DFT results

r²SCAN run on ThH2S (space group Pmmn) finished: crystallographic density Dx = 7.71 g cm⁻³, E_hull (compound itself excluded from the hull) = -61 meV per atom, atomization energy per atom = 4.67 eV/atom
r²SCAN run on Ca3Al2Ge4 (space group C2/m) finished: average interband dielectric loss factor ε″ over the 800–2500 nm band = 9.1
HSE run on SrLa6Te8 (space group Fm-3m) finished: calculated bandgap energy = 0.00 eV
r²SCAN with HSE06 band edges run on Ag2PO3F (space group C2/c), iron replacing silver (Fe_Ag), Wyck. 4e, frac. coords [0, 0.03, 0.25] (remark: further charges may be stable) finished: number of unpaired electrons (q = +1) = 4
MS0 run on (100)-oriented BeCd2SeTe2 surface (space group I-4m2), 4.2 Å thick film finished: calculated lowest direct bandgap = 1.987 eV
r²SCAN+rVV10 run on RbZnNpTe3 (space group Cmcm) finished: electron effective mass for density of states calculations = 0.50 mₑ, effective density of states in the conduction band at 300 K = 8.9e+18 cm⁻³, energy offset of the next same-spin conduction band = 0.20 eV, energy of the opposite-spin conduction band minimum above the CBM = 0.27 eV, effective mass (holes) = 0.58 mₑ, effective hole mass for density of states calculations = 1.1 mₑ
Boltzmann equation in PET-MAD, on a structure that the potential relaxed and DFT didn't run on YOF (space group Fm-3m), temperature: 300 finished: MLIP-BTE ⟨κ_lat⟩ at 300 K = 5.31 W/(m·K), lattice thermal conductivity along the most conductive direction at 300 K from the Boltzmann transport equation with a machine-learned potential = 5.31 W/(m·K), κL along the lowest-κ direction at 300 K (MLIP, BTE) = 5.31 W/(m·K), κL anisotropy (max/min) at 300 K from the phonon BTE with an ML potential = 1.00, average lattice thermal conductivity without isotope scattering at 300 K from the Boltzmann transport equation with a machine-learned interatomic potential = 5.31 W/(m·K), mean relative phonon linewidth at 300 K (BTE, machine-learning potential) = 3.03 %
r²SCAN run on Pr3Ni13B2 (space group P6/mmm) finished: average Bader volume per Pr atom = 18.0 Å3, average Bader volume per Ni atom = 12.8 Å3, average Bader volume per B atom = 7.9 Å3
HSE run on alpha-GeTe (space group R3m), -2.4% biaxial (10-10) strain at constant perpendicular cell length finished: calculated bandgap energy = 0.44 eV; vs lab value: unstrained GeTe (distorted rock salt, R3m): band gap 0.6 eV
r²SCAN run on MoPd6Ga (space group P4/mmm) finished: ρλ along the worst axis = 50.9 ×10⁻¹⁶ Ω m²
HSE run on Sr2BiCrO6 (space group C2/m) finished: highest Cr on-site moment magnitude within atom-centered spheres = 2.46 μB
PET-OMAD-S (machine-learned potential) run on NaLiSrBr4 (space group Cm), at a pressure of 3 GPa finished: average volume per atom = 26.0 Å^3/atom
HSE run on FeTaO4 (space group I41/a) finished: calculated bandgap energy = 3.32 eV
r²SCAN run on HfTi2Ni4Sb4 (space group I-42m) finished: effective hole mass parallel to the ab plane = 1.1 mₑ, effective mass of holes in the c direction = 1.2 mₑ
r²SCAN run on YSc4Cu5 (space group P4/mmm) finished: plasma energy ħω_p = 4.71 eV, r.m.s. Fermi speed = 5.09 ×10⁵ m/s, product of electrical resistivity ρ and carrier mean free path λ = 11.6 ×10⁻¹⁶ Ω m², lowest free-carrier plasma energy = 3.40 eV, largest intraband plasma frequency = 5.25 eV, product of resistivity and electron mean free path along the most favourable axis = 9.44 ×10⁻¹⁶ Ω m²
r²SCAN+rVV10 run on CsEuZnSe3 (space group Cmcm), 151Eu Mössbauer spectrum finished: Eu Mössbauer isomer shift with respect to EuF3 = -3.4 mm/s
r²SCAN run on Ca3Ni4Ge2 (space group C2/m) finished: N_3d(EF) of Ca in states/(eV·Ca atom) = 0.22, N_3d(EF) of Ni in states/(eV·Ni atom) = 0.57, N_4s(EF) of Ge in states/(eV·Ge atom) = 0.025, N_4p(EF) of Ge in states/(eV·Ge atom) = 0.45
r²SCAN run on afwillite (Ca3Si2O6(OH)2·2H2O) finished: electron Fröhlich coupling constant = 2.61, binding energy of the electron polaron = 184 meV, conduction-band polaron mass = 0.81 mₑ, hole Fröhlich parameter αh = 8.10, mean polar LO phonon energy = 68 meV
HSE run on K2Te (space group Fm-3m), +3% uniaxial strain parallel to [001] finished: average volume per atom = 46.5 Å^3/atom; vs lab value: unstrained K2Te (Fm-3m): volume 45.15 Å³/atom (diffraction)
r²SCAN+rVV10 run on C9H18B10 (space group P-1) finished: average electron effective mass = 14.00 mₑ
r²SCAN+rVV10 run on vacancy-ordered double perovskite Rb2PdBr6 finished: EFG Vzz (Rb) = 0.00 ×10²¹ V/m², EFG Vzz (Pd) = 0.00 ×10²¹ V/m², EFG Vzz (Br) = 55.1 ×10²¹ V/m², Br quadrupolar asymmetry parameter ηQ = 0.00, absolute value of the nuclear quadrupole coupling constant of bromine = 412 MHz, Br NQR frequency ν_NQR (highest line) = 206 MHz
r²SCAN + SOC run on AgAlSnSe4 (space group I-4), n-type carriers finished: 900 K Seebeck coefficient when doped to 1e+18 carriers per cubic centimeter = -486 μV K⁻¹, 900 K Seebeck coefficient when doped to 1e+19 carriers per cubic centimeter = -296 μV K⁻¹, 900 K Seebeck coefficient when doped to 1e+20 carriers per cubic centimeter = -160 μV K⁻¹, 900 K Seebeck coefficient when doped to 1e+21 carriers per cubic centimeter = -88 μV K⁻¹
N12 run on ZnSc2InN (space group P4/mmm) finished: lowest zone-centre optic mode frequency (negative when imaginary) = 54.09 cm-1
r²SCAN+U run on BaMo2(P2O7)2 (space group C2/c) finished: effective density of states for holes at T = 300 K = 4.3e+20 cm⁻³, valence-band separation Ev1 − Ev2 within the VBM spin channel = 0.00 eV, absolute energy difference between the majority- and minority-spin VBMs = 0.33 eV